crystal & space group & system & experiment & theory & electronic heat capacity coefficient γ [mJ/(mol K²)] \\
\hline
α-titanium (Ti) & - & (10-10) biaxial strain, ε = -2.4% & unstrained Ti (P63/mmc): Sommerfeld coefficient = 3.32 mJ/(mol K²) (normal state, critically selected value, low-temperature calorimetry) & PBEsol+DMFT & 3.239 \\
Co2Ag3Al3 & Cm & (010) slab, film 4.3 angstroms in thickness & - & PBEsol+DMFT & 76.840 \\
PdAgCuS4 & Imma & 1.5 GPa & - & PBEsol+DMFT & 5.845 \\
TiCoIrCu & P4222 & - & - & PBEsol+DMFT & 13.564 \\
A15 Ti3Ir & - & under uniaxial strain of +0.75% in the [110] direction & Ti3Ir (Pm-3n): Sommerfeld coefficient = 22.48 mJ/(mol K²) (from the heat capacity, on a polycrystal) & PBEsol+DMFT & 13.680 \\
NiPt3 & P4/nmm & - & - & PBEsol+DMFT & 22.264 \\
W5Ru3 & Cmmm & - & - & PBEsol+DMFT & 10.888 \\
Nb2MoRu & Fm-3m & - & - & PBEsol+DMFT & 5.676 \\
BaCaCoN2 & C2/m & - & - & PBEsol+DMFT & 58.25 \\
Rh2B3 & P63/mmc & - & - & PBEsol+DMFT & 4.985 \\
La2Ni3ZnSb4 & P-4m2 & under uniaxial strain of -0.5% in the [110] direction & - & PBEsol+DMFT & 10.65 \\
SrTi2O4 & Cmcm & - & - & PBEsol+DMFT & 10.150 \\
Co2PtGa3 & P4/mmm & - & - & PBEsol+DMFT & 6.060 \\
V2WFe & Fm-3m & - & - & PBEsol+DMFT & 5.512 \\
WNiP & P-62m & - & - & PBEsol+DMFT & 6.843 \\
Sc4PdPt2Ga & R-3m & -1.5% uniaxial strain along [0001] & - & PBEsol+DMFT & 11.504 \\
TaIrRh & P63/mmc & (10-10) slab, film 3.8 angstroms in thickness & - & PBEsol+DMFT & 7.032 \\
copper iron sulfide (CuFeS2) & P-4m2 & - & - & PBEsol+DMFT & 20.204 \\
MnFe & P-3m1 & (10-10) slab, film 6.3 angstroms in thickness & - & PBEsol+DMFT & 13.450 \\
RbMoTeO6 & P312 & under uniaxial strain of +0.5% in the [0001] direction & - & PBEsol+DMFT & 7.533 \\
Fe2Ru3CoAl6 & Amm2 & - & - & PBEsol+DMFT & 74.08 \\
Ti6Al2C & Fm-3m & - & - & PBEsol+DMFT & 69.048 \\
MnFe3N4 & Fmm2 & - & - & PBEsol+DMFT & 34.000 \\
NbAl5 & Amm2 & - & - & PBEsol+DMFT & 5.820 \\
HfTaNb & Cm & - & - & PBEsol+DMFT & 9.762 \\
FeIr5 & Cmmm & under uniaxial strain of +2.4% in the [100] direction, other dimensions fixed & - & PBEsol+DMFT & 28.410 \\
VPd6Au2 & C2/m & strained +3% in shear between [001] and [010] & - & PBEsol+DMFT & 43.398 \\
FeCu2Al4 & R-3m & (0001) slab, film 13.2 angstroms in thickness & - & PBEsol+DMFT & 13.909 \\
Ba2Ni2In & R-3m & - & - & PBEsol+DMFT & 10.720 \\
Co2AlSn2 & P-3m1 & - & - & PBEsol+DMFT & 5.240 \\
A15 Cr3Pt & - & - & - & PBEsol+DMFT & 23.544 \\
L21 TiCo2Al & - & under uniaxial strain of +3% in the [001] direction & - & PBEsol+DMFT & 13.336 \\